DFT results

CsCl-type RhIn in Pm-3m
functional: PBEsol+DMFT
electronic specific heat coefficient Cel/T: 4.452 mJ/(mol K²)

orthorhombic YSc2RhAl3Si2 in Amm2
functional: r2SCAN
formation energy relative to the convex hull: 8 meV atom⁻¹
cohesive energy Ec: 5.09 eV/atom
DOS(EF): 0.29 per eV per atom
Sommerfeld parameter γ from the bare DOS at EF: 6.21 mJ/(mol K²)
D_calc: 4.36 g/cc

tetragonal Mn4Pd15Au in P4/mmm
functional: r2SCAN
formation energy relative to the convex hull: 6 meV atom⁻¹
cohesive energy Ec: 4.20 eV/atom
DOS(EF): 0.85 per eV per atom
Sommerfeld parameter γ from the bare DOS at EF: 40.0 mJ/(mol K²)
D_calc: 11.14 g/cc
spin-orbit-corrected formation energy per atom: -0.305 eV/atom

wurtzite InSb in P63mc
functional: r²SCAN+rVV10
Cv(50 K): 23.2 J/(mol K)
Cv(100 K): 38.4 J/(mol K)
Cv(200 K): 46.4 J/(mol K)
Cv(298 K): 48.2 J/(mol K)
Cv(600 K): 49.4 J/(mol K)
Cv(1000 K): 49.8 J/(mol K)
experiment: InSb (sphalerite, F-43m): heat capacity 49.4 J/(mol K) (298.2 K)

tetragonal B2CTe in I-42d
functional: PET-OMAD-S (machine-learned potential)
minimum optical phonon frequency ω_min at the Γ point (imaginary modes negative): 178.8 cm⁻¹
orientation-averaged linear thermal expansion coefficient αL(300 K): 3.500 ppm/K
α⊥c(300 K): 2.876 ppm/K
c-axis coefficient of thermal expansion (CTE) at 300 K: 4.747 ppm/K
Grüneisen parameter at 300 K: 0.814
Cp at 300 K: 62.92 J/(mol K)

double perovskite Nd2NiMnO6
functional: r²SCAN+U
Cv(50 K): 28 J/(mol K)
Cv(100 K): 77 J/(mol K)
Cv(200 K): 156 J/(mol K)
Cv(298 K): 196 J/(mol K)
Cv(600 K): 233 J/(mol K)
Cv(1000 K): 243 J/(mol K)

hexagonal TiCr2AlC2 in P6_3/mmc
functional: r2SCAN
Cv(50 K): 6.0 J/(mol K)
Cv(100 K): 36.0 J/(mol K)
Cv(200 K): 84.6 J/(mol K)
Cv(298 K): 110.4 J/(mol K)
Cv(600 K): 137.4 J/(mol K)
Cv(1000 K): 145.2 J/(mol K)

PdSn4 with Ag on 2 of 4 Pd sites and Ga on 2 of 16 Sn sites
functional: r2SCAN
relative formation volume: -1.66 %
ΔfH: -0.0879 eV/atom
E_hull (compound itself excluded from the hull): 0.0466 eV/atom

Se2S in C2
functional: r²SCAN+rVV10
50 K vibrational entropy: 21.3 J/(mol K)
100 K vibrational entropy: 48.0 J/(mol K)
200 K vibrational entropy: 87.9 J/(mol K)
298 K vibrational entropy: 114.9 J/(mol K)
600 K vibrational entropy: 165.3 J/(mol K)
1000 K vibrational entropy: 203.1 J/(mol K)

LaCdSbO in P4/nmm
functional: r2SCAN
Cv(50 K): 39.2 J/(mol K)
Cv(100 K): 67.2 J/(mol K)
Cv(200 K): 87.2 J/(mol K)
Cv(298 K): 93.6 J/(mol K)
Cv(600 K): 98.0 J/(mol K)
Cv(1000 K): 99.2 J/(mol K)

Heusler TiCo2Al
functional: PBEsol+DMFT
electronic specific heat coefficient Cel/T: 18.628 mJ/(mol K²)

tetragonal Rb2In3 in I4/mmm
functional: r2SCAN
50 K vibrational entropy: 76.5 J/(mol K)
100 K vibrational entropy: 146.0 J/(mol K)
200 K vibrational entropy: 227.0 J/(mol K)
298 K vibrational entropy: 275.5 J/(mol K)
600 K vibrational entropy: 362.0 J/(mol K)
1000 K vibrational entropy: 426.0 J/(mol K)

tetragonal ordered CuS0.5Te0.5 in P-4m2, +2.4% (100) biaxial strain, out-of-plane dimension fixed
functional: PBEsol+DMFT
electronic specific heat coefficient Cel/T: 2.712 mJ/(mol K²)

tetragonal Ti5Co4Pd in P4/mmm
functional: r2SCAN
formation energy relative to the convex hull: 21 meV atom⁻¹
cohesive energy Ec: 5.06 eV/atom
DOS(EF): 0.81 per eV per atom
Sommerfeld parameter γ from the bare DOS at EF: 19.2 mJ/(mol K²)
D_calc: 6.99 g/cc

tetragonal Zr6TiIn in P4/mmm
functional: r2SCAN
formation energy relative to the convex hull: 49 meV atom⁻¹
cohesive energy Ec: 5.25 eV/atom
DOS(EF): 1.15 per eV per atom
Sommerfeld parameter γ from the bare DOS at EF: 21.60 mJ/(mol K²)
D_calc: 6.63 g/cc

ScVN2 in R-3m, on the lattice of ScTiN2
functional: PBEsol+DMFT
electronic specific heat coefficient Cel/T: 8.828 mJ/(mol K²)

tetragonal YAu2Ge2 in I4/mmm
functional: r2SCAN
formation energy relative to the convex hull: 93 meV atom⁻¹
cohesive energy Ec: 4.23 eV/atom
DOS(EF): 0.24 per eV per atom
Sommerfeld parameter γ from the bare DOS at EF: 2.85 mJ/(mol K²)
D_calc: 10.55 g/cc
spin-orbit-corrected formation energy per atom: -0.499 eV/atom

rhombohedral UPuN2 in R-3m
functional: r2SCAN
formation energy relative to the convex hull: 0.0 meV atom⁻¹
cohesive energy Ec: 6.14 eV/atom
DOS(EF): 1.09 per eV per atom
Sommerfeld parameter γ from the bare DOS at EF: 10.24 mJ/(mol K²)
D_calc: 14.17 g/cc
spin-orbit-corrected formation energy per atom: -1.611 eV/atom

orthorhombic SrAu3In3 in Pmmn
functional: r2SCAN
formation energy relative to the convex hull: 0.0 meV atom⁻¹
cohesive energy Ec: 3.31 eV/atom
DOS(EF): 0.34 per eV per atom
Sommerfeld parameter γ from the bare DOS at EF: 5.53 mJ/(mol K²)
D_calc: 10.34 g/cc
spin-orbit-corrected formation energy per atom: -0.573 eV/atom

rhombohedral Ba4Au3 in R-3m
functional: r2SCAN
formation energy relative to the convex hull: 20 meV atom⁻¹
cohesive energy Ec: 3.31 eV/atom
DOS(EF): 0.74 per eV per atom
Sommerfeld parameter γ from the bare DOS at EF: 12.18 mJ/(mol K²)
D_calc: 7.44 g/cc
spin-orbit-corrected formation energy per atom: -0.670 eV/atom

tetragonal ScZr2Cu2 in P4/mbm
functional: r2SCAN
formation energy relative to the convex hull: 77 meV atom⁻¹
cohesive energy Ec: 4.75 eV/atom
DOS(EF): 1.04 per eV per atom
Sommerfeld parameter γ from the bare DOS at EF: 12.30 mJ/(mol K²)
D_calc: 6.31 g/cc

rhombohedral ZrFe6Ge4 in R-3m
functional: r2SCAN
formation energy relative to the convex hull: 4 meV atom⁻¹
cohesive energy Ec: 4.69 eV/atom
DOS(EF): 0.35 per eV per atom
Sommerfeld parameter γ from the bare DOS at EF: 9.0 mJ/(mol K²)
D_calc: 7.92 g/cc

trigonal NiIr2F9 in P321
functional: r²SCAN+U
formation energy relative to the convex hull: 56 meV atom⁻¹
DOS(EF): 0.28 per eV per atom
Sommerfeld parameter γ from the bare DOS at EF: 8.0 mJ/(mol K²)
D_calc: 6.64 g/cc
spin-orbit-corrected formation energy per atom: -1.773 eV/atom

orthorhombic La7In3O2 in Cmmm
functional: a learned potential, harmonic, at constant volume, without any electrons' part, on a structure that the potential relaxed and DFT didn't
harmonic heat capacity at 298 K by a learned potential: 286 J/(mol K)

trigonal Bi2ScO6 in P321
functional: r2SCAN
formation energy relative to the convex hull: 81 meV atom⁻¹
cohesive energy Ec: 4.57 eV/atom
DOS(EF): 0.22 per eV per atom
Sommerfeld parameter γ from the bare DOS at EF: 4.59 mJ/(mol K²)
D_calc: 7.68 g/cc
spin-orbit-corrected formation energy per atom: -1.616 eV/atom

tetragonal TiTaSn in I4/mmm, (001) surface plane, t_film = 7.3 Å
functional: PBEsol+DMFT
electronic specific heat coefficient Cel/T: 6.195 mJ/(mol K²)

hexagonal PdTe, under uniaxial strain of +1.2% in the [1-100] direction
functional: PBEsol+DMFT
electronic specific heat coefficient Cel/T: 2.496 mJ/(mol K²)
experiment: PdTe (P63/mmc): Sommerfeld coefficient 6.3 mJ/(mol K²) (below 10 K, from the heat capacity, on a polycrystal)

BaRh5P2 in Immm
functional: r2SCAN
formation energy relative to the convex hull: 15 meV atom⁻¹
cohesive energy Ec: 5.23 eV/atom
DOS(EF): 0.35 per eV per atom
Sommerfeld parameter γ from the bare DOS at EF: 6.72 mJ/(mol K²)
D_calc: 9.04 g/cc

orthorhombic ordered Ba0.5Ca1.5Ge in Pmc2_1
functional: r2SCAN
50 K vibrational entropy: 17.7 J/(mol K)
100 K vibrational entropy: 48.6 J/(mol K)
200 K vibrational entropy: 93.0 J/(mol K)
298 K vibrational entropy: 121.2 J/(mol K)
600 K vibrational entropy: 172.5 J/(mol K)
1000 K vibrational entropy: 210.6 J/(mol K)

tetragonal Al2WN4 in I-42d
functional: r²SCAN, quasi-harmonic to first order, at constant pressure, with the electrons' part, if any
constant-pressure heat capacity Cp at 300 K computed with the r2SCAN functional: 112.7 J/(mol K)

simple cubic Sn
functional: r2SCAN
formation energy relative to the convex hull: 142 meV atom⁻¹
cohesive energy Ec: 3.12 eV/atom
DOS(EF): 0.55 per eV per atom
Sommerfeld parameter γ from the bare DOS at EF: 1.29 mJ/(mol K²)
D_calc: 6.91 g/cc
spin-orbit-corrected formation energy per atom: 0.140 eV/atom
experiment: Sn (I41/amd): Sommerfeld coefficient 1.8 mJ/(mol K²); Sn (gray, Fd-3m): formation enthalpy -2 kJ/mol (298.15 K); Sn (tetragonal, I41/amd): cohesive energy 3.14 eV per atom; Sn (white, I41/amd): density 7298 kg/m³, or 7.298 g/cm³ (293 K)

LaCoZnGa2 in P4/mmm
functional: r2SCAN
formation energy relative to the convex hull: 127 meV atom⁻¹
cohesive energy Ec: 3.58 eV/atom
DOS(EF): 0.16 per eV per atom
Sommerfeld parameter γ from the bare DOS at EF: 1.85 mJ/(mol K²)
D_calc: 6.97 g/cc